First-principles data

Q: What does r2SCAN+U give for ZnMnIn2F6 [Fm-3m]?
A: The Néel temperature is 2.2 K, the T_MFA is 5.5 K, the paramagnetic Curie temperature θp is -15 K, the energy width of the spin-wave spectrum is 1.1 meV, the spin-wave velocity along the fastest direction is 0.70 km s⁻¹ and the lowest magnon propagation speed is 0.14 km s⁻¹.

Task: estimate the r2SCAN+U result for chromium(III) phosphate (CrPO4) [Pnma].
Answer: Néel temperature 11 K, T_MFA 16 K, paramagnetic Curie temperature θp -6.4 K, energy width of the spin-wave spectrum 3.2 meV, spin-wave velocity along the fastest direction 1.2 km s⁻¹ and lowest magnon propagation speed 0.68 km s⁻¹
When CrPO4 (β, CrVO4 type, Cmcm) is measured, the Néel temperature is 22 K.

Task: estimate the r2SCAN+U result for AgCu4(AsO4)3 [C2/c].
Answer: Néel temperature 41 K, T_MFA 119 K, paramagnetic Curie temperature θp -110 K, energy width of the spin-wave spectrum 85 meV, spin-wave velocity along the fastest direction 11 km s⁻¹ and lowest magnon propagation speed 3.2 km s⁻¹

Q: What does r2SCAN+U+rVV10 give for SrMn2Cl6 [P-31m]?
A: The Néel temperature is 9.3 K, the T_MFA is 17 K, the paramagnetic Curie temperature θp is 15 K, the energy width of the spin-wave spectrum is 3.4 meV, the spin-wave velocity along the fastest direction is 0.17 km s⁻¹ and the lowest magnon propagation speed is 0.10 km s⁻¹.

Q: What does r2SCAN+U give for CaFeSbO5 [C2/c]?
A: The Néel temperature is 52 K, the T_MFA is 70 K, the paramagnetic Curie temperature θp is -74 K, the energy width of the spin-wave spectrum is 7.7 meV, the spin-wave velocity along the fastest direction is 4.6 km s⁻¹ and the lowest magnon propagation speed is 2.3 km s⁻¹.

Q: What does r2SCAN give for VWCoIr [Pmmm]?
A: The Néel temperature is 175 K and the T_MFA is 285 K.

Task: estimate the r2SCAN result for AgMnAsS3 [P4322].
Answer: Néel temperature 105 K, T_MFA 193 K, paramagnetic Curie temperature θp -247 K, energy width of the spin-wave spectrum 22 meV, spin-wave velocity along the fastest direction 12 km s⁻¹ and lowest magnon propagation speed 1.5 km s⁻¹

Q: What does r2SCAN give for Hf2Zr3Fe2 [C2/m]?
A: The Néel temperature is 280 K, the T_MFA is 381 K, the paramagnetic Curie temperature θp is 93 K, the energy width of the spin-wave spectrum is 210 meV and the spin-wave velocity along the fastest direction is 54 km s⁻¹.

Q: What does r2SCAN+U give for lithium nickelate (LiNiO2) [P21/c]?
A: The Néel temperature is 20 K, the T_MFA is 28 K, the paramagnetic Curie temperature θp is 1.6 K, the energy width of the spin-wave spectrum is 24 meV and the spin-wave velocity along the fastest direction is 5.4 km s⁻¹.
In the lab, LiNiO2 (R-3m) shows a Curie-Weiss temperature of 29 K (with a little nickel in lithium's place, from the magnetic susceptibility, on a powder).

Task: estimate the r2SCAN+U result for Ra2LuMoO6 [Immm].
Answer: Néel temperature 7.3 K, T_MFA 10 K, paramagnetic Curie temperature θp -15 K, energy width of the spin-wave spectrum 6.5 meV, spin-wave velocity along the fastest direction 5.4 km s⁻¹ and lowest magnon propagation speed 1.2 km s⁻¹

Task: estimate the r2SCAN+rVV10 result for CsRbReO4 [I-4].
Answer: Néel temperature 2.1 K, T_MFA 5.2 K, paramagnetic Curie temperature θp -3.0 K, energy width of the spin-wave spectrum 3.2 meV and spin-wave velocity along the fastest direction 1.9 km s⁻¹

Q: What does r2SCAN+rVV10 give for Sr3GdSb3 [Cc]?
A: The Néel temperature is 2.3 K, the T_MFA is 4.6 K, the paramagnetic Curie temperature θp is -4.6 K, the energy width of the spin-wave spectrum is 0.34 meV, the spin-wave velocity along the fastest direction is 0.20 km s⁻¹ and the lowest magnon propagation speed is 0.09 km s⁻¹.

Task: estimate the r2SCAN+U result for copper(II) tungstate (CuWO4) [P-1].
Answer: Néel temperature 15 K, T_MFA 30 K, paramagnetic Curie temperature θp -26 K, energy width of the spin-wave spectrum 15 meV, spin-wave velocity along the fastest direction 8.1 km s⁻¹ and lowest magnon propagation speed 2.2 km s⁻¹
Experiment gives it a Néel temperature of 23 K.

Q: What does r2SCAN give for Cs2RbAgF6 [Fm-3m]?
A: The Néel temperature is 12 K, the T_MFA is 17 K, the paramagnetic Curie temperature θp is -17 K and the energy width of the spin-wave spectrum is 4.4 meV.

Q: What does r2SCAN+U give for BeVF4 [Cmcm]?
A: The Néel temperature is 10 K, the T_MFA is 47 K, the paramagnetic Curie temperature θp is -48 K, the energy width of the spin-wave spectrum is 8.2 meV, the spin-wave velocity along the fastest direction is 4.0 km s⁻¹ and the lowest magnon propagation speed is 0.30 km s⁻¹.

Task: estimate the r2SCAN result for CaMg2MnS4 [I4/mmm].
Answer: Néel temperature 93 K, T_MFA 207 K and paramagnetic Curie temperature θp -223 K